Calculated properties

orthorhombic Mg2VN3 (Cmc21), vanadium self-interstitial, in the growth that favours it most; r²SCAN with HSE06 band edges (remark: further charges may be stable); midgap formation energy 2.02 eV
Ge; DFT-r2SCAN; energy above the ground-state hull 0.0 meV/atom; E_coh per atom 3.88 eV atom⁻¹; density 5.29 g/cc [expt.: cohesive energy = 3.9 eV per atom (diamond), density = 5.36 g/cm³ (diamond, 293 K)]
Cu2CdSiS4 (Pmn21), Cl substituting for S (site 1 of 3), 1 in 16; MACE-MPA-0 (machine-learned potential); substitution energy 0.18 eV
CuZr (Pm-3m); DFT-PBEsol; ΔH_f -0.12 eV atom⁻¹
hexagonal Ca5Rh19P12 (P-62m); DFT-r2SCAN; 4d orbital population per Rh atom (occupied states) 8.2; centre of gravity of the occupied Rh 4d states with respect to the Fermi energy -3.40 eV; 3p orbital population per P atom (occupied states) 3.6; centre of gravity of the occupied P 3p states with respect to the Fermi energy -5.39 eV
hexagonal RbK2Bi (P-6m2), (11-20) surface, 9.3 Å film; DFT-HSE06; surface ionization potential 2.68 eV
trigonal Cd3Hg2ZnS6 (P3m1); DFT-PBEsol; calculated band gap 0.29 eV
C38-type MnAlGe, double counting: fixed, bands: r2scan, kelvin: 600; r²SCAN+DMFT at 600 K with a fixed double counting, paramagnetic; energy gap from paramagnetic DMFT 0.0 eV; long-time local moment from DMFT 1.97 μ_B; instantaneous local moment (DFT+DMFT) 2.6 μ_B [expt.: MnAlGe (P4/nmm): band gap = 0 eV (metallic, no gap)]
tetragonal Mo3Sn (P4/mmm), on the lattice of Ta3Sn; DFT-HSE06; calculated band gap 0.00 eV
tetragonal Pt2NiIn (I4/mmm); DFT-r2SCAN; In quadrupolar coupling constant C_Q (absolute value) 81.3 MHz; highest-frequency In NQR line 13.2 MHz
monoclinic LiMnF4 (P21/c); r²SCAN+U; shear modulus μ 33.1 GPa; elastic modulus 84.5 GPa; Poisson's coefficient ν 0.28; density 3.50 g/cc; bulk modulus (K) 63.1 GPa; elastic anisotropy (universal index) 1.0
tetragonal HfNiCuSi2 (I-4m2); DFT-r2SCAN; 5d orbital population per Hf atom (occupied states) 3.3; centre of gravity of the occupied Hf 5d states with respect to the Fermi energy -3.03 eV; 3d orbital population per Ni atom (occupied states) 8.9; centre of gravity of the occupied Ni 3d states with respect to the Fermi energy -2.52 eV; 3d orbital population per Cu atom (occupied states) 9.7; centre of gravity of the occupied Cu 3d states with respect to the Fermi energy -4.33 eV
monoclinic AlGaTe3 (Cc), -2% biaxial strain in the (100) plane; DFT-PBEsol; calculated E_g^dir 0.575 eV
tetragonal TaN (I41md), at 600 K; DFT-r2SCAN; median speed of the phonons responsible for heat conduction along the easiest heat-flow direction 1.9 km/s; median phonon scattering time for heat-carrying modes in the direction of best heat conduction 72 ps
monoclinic Ca3Sc2NpN6 (C2/m); DFT-r2SCAN; electron mass 2° off the ab-plane normal 1.6 m_e; conduction-band effective mass at 2° from the a axis 3.1 m_e; m_e*[010] 4.8 m_e
orthorhombic Sn3O4 (Pbam); HSE06 + spin-orbit coupling; undoped electrical conductivity over relaxation time at 900 K 0.00027 ×10¹⁸ per Ω m s
Ti5C4O (R-3m); DFT-r2SCAN; electronic density of states near the Fermi level (within about 0.4 eV) 0.368 states/eV per atom
orthorhombic BaTb2O4 (Pnma); DFT-r2SCAN; second-order elastic constant C44 62.2 GPa; second-order elastic constant C55 59.8 GPa; second-order elastic constant C66 56.0 GPa
Fm-3m MgO(100) deposited on P63/mmc MgMoN2(10-10), lattice match 4; r²SCAN+rVV10; ideal work of separation 0.943 J/m2; minimum interfacial distance 2.22 angstrom; dipole potential step across the interface -1.69 eV
tetragonal Mn2Au (I4/mmm), (101) surface, outermost layer Mn, subsurface Au; DFT-r2SCAN; surface energy per unit area 1.71 J/m2
orthorhombic V2Cu3Ni3 (Pmmm), +3.6% uniaxial strain along [010]; PET-OMat-S (machine-learned potential) (remark: doubtful: it relaxed to a cell whose proportions differ from the given one's by over 8%); ΔE vs. the undeformed cell 2.796 meV/atom; applied uniaxial stress (σ > 0 for tension) 1.732 GPa
tetragonal CaAu4Al8Si (I4/mmm); DFT-r2SCAN; imaginary dielectric function ε_2 (interband only) at 3 eV 17; imaginary dielectric function ε_2 (interband only) at 5 eV 6.6
cubic W2ZnO4 (Fd-3m), -2.25% biaxial strain in the (111) plane, other dimensions held; DFT-HSE06; electronic density of states near the Fermi level (within about 0.4 eV) 0.270 states/eV per atom; ΔE vs. the undeformed cell 18.92 meV/atom; mean in-plane stress σ_∥ (positive = tensile) -12.91 GPa
NaBaBiZrO6 (F-43m); DFT-r2SCAN; energy above the ground-state hull 36 meV/atom; E_coh per atom 5.21 eV atom⁻¹; density 6.41 g/cc; spin-orbit-corrected formation energy per atom -2.352 eV atom⁻¹
Zn4SSe2Te (I-42m), -3% uniaxial strain along [001]; AM05+U; average volume per atom 22.0 Å³ per atom
orthorhombic GeS (Pnma), sheet, 1 layer; MS2; surface electron affinity (EA) 3.37 eV [expt.: GeS (Pnma): surface electron affinity = 4.11 eV (photoemission ionisation energy minus band gap)]
SbO2IF8 (P21/c), at 6 GPa; PET-MAD-S 1.6+D3(BJ) (machine-learned potential) (remark: without LO-TO splitting); highest optical phonon frequency at Γ 861 1/cm
tetragonal K2NaNbO4 (I-4); HSE12s; calculated E_g^dir 5.699 eV
orthorhombic KCa4(BO3)3 (Ama2), N dopant on an O site, site 8c at 0.03 0.4 0.29, in the growth that favours it most; r²SCAN with HSE06 band edges; E_form at the VBM (q = +1) 1.68 eV; E_form at the VBM (q = 0) 2.23 eV; E_form at the VBM (q = -1) 4.75 eV
tetragonal Ir2Rh (I4/mmm), (110) surface, 9.5 Å film; DFT-PBEsol; surface energy per unit area 3.17 J/m2
orthorhombic Mg2GaPN4 (Pmn21); DFT-r2SCAN; calculated band gap 3.13 eV
tetragonal Zn2InHgAl2 (P4mm); r²SCAN+D3(BJ) (remark: doubtful); electronic density of states near the Fermi level (within about 0.4 eV) 0.294 states/eV per atom